The measured first ionization potential of gold (Au) is 890 kJ/mol. The element mercury (Hg) has a first ionization potential of 1007 kJ/mol. In the gas phase, thallium (Tl) has a first ionization potential of 589 kJ/mol as a free atom. In the gas phase, lead (Pb) has a first ionization potential of 716 kJ/mol as a free atom. The first ionization potential of bismuth (Bi) is 703 kJ/mol. The first ionization potential of polonium (Po) is 812 kJ/mol. In the gas phase, astatine (At) has a first ionization potential of 899 kJ/mol as a free atom. The element radon (Rn) has a first ionization potential of 1037 kJ/mol. In the gas phase, francium (Fr) has a first ionization potential of 393 kJ/mol as a free atom. The first ionization potential of the radium (Ra) atom is 509 kJ/mol.